DFT results

GW (G0W0@r2SCAN) predicts that ordered Ge0.5Si0.5 (P3112, #151) (start: r²SCAN) has a calculated band gap of 1.97 eV. When Ge0.5Si0.5 (alloy, amorphous) is measured, the optical gap is 1.43 eV (film, hydrogenated a-Si,Ge:H, about 50 at.% Ge, magnetron sputtered, Tauc plot).

HSE06 predicts that WSeS (P-3m1) has a calculated band gap of 1.17 eV. Measurements on WSeS (P3m1) find an optical gap of 1.89 eV (film, 1 layer, 4 K, reflectance contrast and photoluminescence).

LDA gives AuAg3 (P-6m2) a calculated band gap of 0.00 eV.

HSE06 gives Sb2OF8 (P2/c, #13) a calculated band gap of 4.65 eV.

HSE06 predicts that Cd4Zn3S6Se (R3m) (+1% biaxial strain in the (0001) plane, other dimensions held) has a calculated band gap of 1.70 eV.

HSE12s predicts that PdAuZn (I4mm, #107) (under biaxial strain of +1.5% in the (001) plane) has a calculated band gap of 0.00 eV.

r2SCAN gives AlW4 (I4/m, #87) a calculated band gap of 0.00 eV.

BEEF-vdW predicts that CoRh6Au (P4/mmm) (remark: not the ground state) has a calculated band gap of 0.00 eV.

PBEsol gives Ba3MoO6 (C2/m, #12) a calculated band gap of 1.97 eV.

LDA (VWN) gives MnFe2Si (P4/mmm) (spins parallel) a calculated band gap of 0.00 eV.

HSE06 gives HfPtSi (F-43m, #216) a calculated band gap of 1.73 eV.

HSE06 gives tetragonal thulium pyrogermanate (remark: 4f levels left out) a calculated band gap of 5.78 eV.

r2SCAN predicts that Nb2Ti3V4 (P-3m1, #164) (under biaxial strain of +1% in the (0001) plane) has a calculated band gap of 0.00 eV.

HSE06 gives V3Cl8 (C2/m, #12) a calculated band gap of 1.07 eV.

r2SCAN gives Cd3Sn (R-3m, #166) a calculated band gap of 0.00 eV.

r2SCAN predicts that Hf4PdZn3 (P4/mmm, #123) has a calculated band gap of 0.00 eV.